Computed values

At the GGA-PBEsol level, Ag3NO3Se (space group R3c) shows a computed Eg (direct) of 0.677 eV.

At the r²SCAN level, monoclinic ScMn31Si8B12 (space group Pm, monoclinic) (remark: the magnetic order is undecided) shows a total magnetic moment per atom of 1.6 μ_B/atom.

At the r2SCAN shifted to the HSE06 gap level, trigonal SrCd(SO4)2 (space group P-3, trigonal) shows an absorption threshold for vertical transitions at α = 1 μm⁻¹ of 7.14 eV, a computed E_onset − Eg of 0.78 eV, an absorption threshold for vertical transitions at α = 10 μm⁻¹ of 7.75 eV, an α_dir(589 nm) of 0.00 per μm and a maximum theoretical PV efficiency for a 0.5-micrometer-thick absorber (direct absorption only) of 0.0 %.

At the r2SCAN and r2SCAN+rVV10 level, Cs3As2Cl9 (space group P-3m1) shows a static dielectric constant ε0 of 13.

At the r²SCAN level, tetragonal Sr3Ge2 (space group P4/mbm, tetragonal) shows a formation energy of -0.6 eV atom⁻¹.

At the HSE level, tetragonal AgBiOS (space group P4/nmm, tetragonal) shows a computed energy gap of 1.4 eV. As measured, it has a band gap of 1.5 eV (tetragonal ZrSiCuAs type, powder, diffuse reflectance UV-Vis).

According to r²SCAN, tetragonal LaNiGa6 (space group P4/mmm, tetragonal) has an unscreened Drude ħω_p of 4.89 eV, an unscreened plasma energy (minimum over polarisation directions) of 3.63 eV, a lowest plasmon energy of 14.35 eV, a solar absorptance of an opaque sample of 38 %, a light transmittance τv of a 10 nm layer of 18 % and a width of the hyperbolic frequency range of 0.00 eV.

According to r²SCAN, BaGaGe (space group P-6m2) has a D_calc of 5.59 g/cm³.

According to r²SCAN, orthorhombic Ba4Ti3O10 (space group Fmm2, orthorhombic) (remark: without LO-TO splitting) has a highest-frequency Γ mode without LO–TO splitting of 652 1/cm.

At the r²SCAN level, Ge on Si's site next to interstitial N in diamond cubic Si (space group Fd-3m) shows an E(1+/0) - E_VBM of 0.25 eV and an E(0/1-) - E_VBM of 0.64 eV.

At the r2SCAN+rVV10 level, monoclinic La4IrSeS2 (space group P2/m, monoclinic) shows a volume of 27 Å³ per atom.

According to r²SCAN, a neutral O interstitial in VW2CN2 (space group P3m1) (24-atom cell) has a largest displacement of a host atom of 0.682 angstrom.